Computed values

As measured, SrNi2As2 (I4/mmm) has a Sommerfeld coefficient of 8.7 mJ/(mol K²) (from 0.7 to 3 K, from the heat capacity, on a single crystal). Within PBEsol+DMFT, SrNi2As2 (space group I4/mmm) is found to have an electronic heat capacity coefficient γ of 9.285 mJ/(mol K²). beta-strontium cyanamide (SrCN2) was studied in PBEsol, where its lowest optical phonon at the zone centre (negative if imaginary) equals 202.9 cm⁻¹, its mean linear thermal expansion coefficient at 300 K equals 8.046 10⁻⁶/K, its thermal expansion coefficient across the c axis at 300 K equals 12.80 10⁻⁶/K, its mean Grüneisen parameter at 300 K equals 0.835, its heat capacity at constant pressure at 300 K equals 70.88 J/(mol K) and its entropy at 298.15 K equals 86.32 J/(mol K). Within r²SCAN+rVV10, α-cesium antimony chloride (Cs3Sb2Cl9) (space group P-3m1) is found to have a vibrational entropy (50 K) of 150 J/(mol K), a vibrational entropy (100 K) of 315 J/(mol K), a vibrational entropy (200 K) of 526 J/(mol K), a vibrational entropy (298 K) of 659 J/(mol K), a vibrational entropy (600 K) of 899 J/(mol K) and a vibrational entropy (1000 K) of 1077 J/(mol K). Within r²SCAN+rVV10, harmonic, HfSiO4 (hafnium orthosilicate) (space group I4_1/amd) (element: O) is found to have a ratio of the lowest phonon gap's upper edge to its lower (1 if there is no gap) by r2SCAN of 1.01, a zero-point energy by r2SCAN of 88.6 meV per atom, a vibrational entropy at 298 K by r2SCAN of 90.6 J/(mol K), a mean frequency of O's vibrations by r2SCAN of 520 cm⁻¹, a mean force constant of O by r2SCAN of 330 N/m and a root-mean-square displacement of O along one axis at 0 K by r2SCAN of 0.0527 Å. Within r2SCAN, InZnZr (space group C2/m) is found to have a cohesive energy of 3.54 eV/atom, a states at Fermi level of 0.50 per eV per atom, an unenhanced Sommerfeld coefficient of 3.51 mJ/(mol K²) and a density of 7.67 g/cm³. Within r2SCAN, Ba8Pt2AuIn (space group P2/m) is found to have an energy above hull of 62 meV/atom, a cohesive energy of 3.34 eV/atom, a states at Fermi level of 0.80 per eV per atom, an unenhanced Sommerfeld coefficient of 22.7 mJ/(mol K²), a density of 5.12 g/cm³ and a formation energy with spin-orbit coupling of -0.529 eV/atom. Within PBEsol+DMFT, sudburyite (palladium antimonide) (PdSb) (space group P6_3/mmc) is found to have an electronic heat capacity coefficient γ of 1.908 mJ/(mol K²). Within r²SCAN+rVV10, BiAuBa (space group P-6m2) is found to have an energy above hull of 27 meV/atom, a cohesive energy of 3.75 eV/atom, a states at Fermi level of 0.09 per eV per atom, an unenhanced Sommerfeld coefficient of 0.66 mJ/(mol K²), a density of 9.23 g/cm³ and a formation energy with spin-orbit coupling of -0.875 eV/atom. InMnSi (space group Pmmm) was studied in PBEsol+DMFT, where its electronic heat capacity coefficient γ equals 23.121 mJ/(mol K²). Experiment gives YVO4 (I41/amd) a linear thermal expansion coefficient of 7.3 10⁻⁶/K and a heat capacity of 115 J/(mol K) (zircon, 298 K). wakefieldite (yttrium orthovanadate) (YVO4) was studied in PBEsol, where its mean linear thermal expansion coefficient at 300 K equals 3.817 10⁻⁶/K, its mean Grüneisen parameter at 300 K equals 0.665, its heat capacity at constant pressure at 300 K equals 111.78 J/(mol K) and its entropy at 298.15 K equals 115.50 J/(mol K). AlRh2Mo (space group P4/mmm) was studied in PBEsol, where its lowest optical phonon at the zone centre (negative if imaginary) equals 144.8 cm⁻¹, its mean linear thermal expansion coefficient at 300 K equals 7.713 10⁻⁶/K, its mean Grüneisen parameter at 300 K equals 2.096, its heat capacity at constant pressure at 300 K equals 93.32 J/(mol K) and its entropy at 298.15 K equals 110.76 J/(mol K). Within r2SCAN, Ba3SrIn2 (space group Pmc21) is found to have an energy above hull of 16 meV/atom, a cohesive energy of 2.54 eV/atom, a states at Fermi level of 1.04 per eV per atom, an unenhanced Sommerfeld coefficient of 14.64 mJ/(mol K²) and a density of 4.66 g/cm³. Ca3MgP (space group P21/m) was studied in r²SCAN+rVV10, where its energy above hull equals 57 meV/atom, its cohesive energy equals 3.07 eV/atom, its states at Fermi level equals 0.39 per eV per atom, its unenhanced Sommerfeld coefficient equals 4.55 mJ/(mol K²) and its density equals 1.93 g/cm³. CsCl-type TiRu was studied in PBEsol, where its mean linear thermal expansion coefficient at 300 K equals 6.421 10⁻⁶/K, its mean Grüneisen parameter at 300 K equals 1.678, its heat capacity at constant pressure at 300 K equals 46.14 J/(mol K) and its entropy at 298.15 K equals 52.12 J/(mol K). Within r2SCAN, TaW (space group Fd-3m) is found to have a lowest optical phonon at the zone centre (negative if imaginary) of 164.5 cm⁻¹, a mean linear thermal expansion coefficient at 300 K of 5.292 10⁻⁶/K, a mean Grüneisen parameter at 300 K of 1.714, a heat capacity at constant pressure at 300 K of 49.10 J/(mol K) and an entropy at 298.15 K of 70.30 J/(mol K). Ca2MgWO6 (calcium magnesium tungstate) (space group P2_1/c) was studied in r2SCAN, where its isochoric heat capacity (50 K) equals 23 J/(mol K), its isochoric heat capacity (100 K) equals 74 J/(mol K), its isochoric heat capacity (200 K) equals 151 J/(mol K), its isochoric heat capacity (298 K) equals 191 J/(mol K), its isochoric heat capacity (600 K) equals 231 J/(mol K) and its isochoric heat capacity (1000 K) equals 242 J/(mol K). Within r2SCAN, RhRuMnTi (space group F-43m) is found to have an energy above hull of 56 meV/atom, a cohesive energy of 5.50 eV/atom, a states at Fermi level of 0.86 per eV per atom, an unenhanced Sommerfeld coefficient of 8.12 mJ/(mol K²) and a density of 8.98 g/cm³. Within PET-MAD, harmonic, at constant volume, on a structure that the potential relaxed and DFT didn't, Rh2Nb2B3 (space group P6_3/mmc) is found to have a harmonic heat capacity at 298 K by a learned potential of 133.0 J/(mol K). Within r²SCAN+U, SrV4O9 (space group P4/n) is found to have a vibrational entropy (50 K) of 17 J/(mol K), a vibrational entropy (100 K) of 62 J/(mol K), a vibrational entropy (200 K) of 167 J/(mol K), a vibrational entropy (298 K) of 259 J/(mol K), a vibrational entropy (600 K) of 461 J/(mol K) and a vibrational entropy (1000 K) of 629 J/(mol K). Within PBEsol+DMFT, Co4CuAgAl4 (space group Pm) is found to have an electronic heat capacity coefficient γ of 38.10 mJ/(mol K²). In experiments on Ca3N2 (Ia-3), the standard entropy is 25 cal/(mol K) (298 K). Within r2SCAN, Ca3N2 (calcium nitride) (space group R-3c) is found to have a vibrational entropy (50 K) of 5.5 J/(mol K), a vibrational entropy (100 K) of 25.5 J/(mol K), a vibrational entropy (200 K) of 74.0 J/(mol K), a vibrational entropy (298 K) of 114.0 J/(mol K), a vibrational entropy (600 K) of 194.0 J/(mol K) and a vibrational entropy (1000 K) of 256.0 J/(mol K). Within PBEsol+DMFT, ordered LaRuGe0.5Si0.5 (space group P4mm) is found to have an electronic heat capacity coefficient γ of 5.391 mJ/(mol K²). GaCo2Y2 (space group Cmmm) was studied in r2SCAN, where its energy above hull equals 76 meV/atom, its cohesive energy equals 4.42 eV/atom, its states at Fermi level equals 0.42 per eV per atom, its unenhanced Sommerfeld coefficient equals 4.90 mJ/(mol K²) and its density equals 6.20 g/cm³. Within PBEsol+DMFT, MoHf2Si2 (space group P4/mbm) is found to have an electronic heat capacity coefficient γ of 3.480 mJ/(mol K²). Within r2SCAN, YCuGa2 (space group R-3m) is found to have an energy above hull of 51 meV/atom, a cohesive energy of 3.97 eV/atom, a states at Fermi level of 0.34 per eV per atom, an unenhanced Sommerfeld coefficient of 3.20 mJ/(mol K²) and a density of 6.50 g/cm³. SrAg2O4 (space group I41/a) was studied in r2SCAN, where its vibrational entropy (50 K) equals 11.9 J/(mol K), its vibrational entropy (100 K) equals 42.7 J/(mol K), its vibrational entropy (200 K) equals 104.3 J/(mol K), its vibrational entropy (298 K) equals 155.4 J/(mol K), its vibrational entropy (600 K) equals 263.2 J/(mol K) and its vibrational entropy (1000 K) equals 348.6 J/(mol K). Within r2SCAN, ScMnCuSi2 (space group I-4m2) is found to have an energy above hull of 63 meV/atom, a cohesive energy of 4.61 eV/atom, a states at Fermi level of 0.50 per eV per atom, an unenhanced Sommerfeld coefficient of 5.85 mJ/(mol K²) and a density of 4.84 g/cm³. Within r²SCAN+U, quasi-harmonic to first order, at constant pressure, with the electrons' part, if any, Mg2MnWO6 (space group R3) is found to have a heat capacity at constant pressure at 300 K by r2SCAN+U of 191 J/(mol K). Zr2Pt9Sb (space group P4/mmm) was studied in r2SCAN, where its energy above hull equals 50 meV/atom, its cohesive energy equals 6.21 eV/atom, its states at Fermi level equals 0.30 per eV per atom, its unenhanced Sommerfeld coefficient equals 8.5 mJ/(mol K²), its density equals 17.36 g/cm³ and its formation energy with spin-orbit coupling equals -0.750 eV/atom. Within r2SCAN, Sn2In5Mg4 (space group P2/m) is found to have a cohesive energy of 2.39 eV/atom, a states at Fermi level of 0.37 per eV per atom, an unenhanced Sommerfeld coefficient of 9.6 mJ/(mol K²), a density of 5.69 g/cm³ and a formation energy with spin-orbit coupling of -0.088 eV/atom. Within r2SCAN, Fe3Rh4Ga (space group P4/mmm) is found to have an energy above hull of 1 meV/atom, a cohesive energy of 5.22 eV/atom, a states at Fermi level of 0.64 per eV per atom, an unenhanced Sommerfeld coefficient of 12.16 mJ/(mol K²) and a density of 10.06 g/cm³. Al3Au2Ca2 (space group C2/m) was studied in r2SCAN, where its energy above hull equals 67 meV/atom, its cohesive energy equals 3.72 eV/atom, its states at Fermi level equals 0.48 per eV per atom, its unenhanced Sommerfeld coefficient equals 7.84 mJ/(mol K²), its density equals 6.29 g/cm³ and its formation energy with spin-orbit coupling equals -0.633 eV/atom.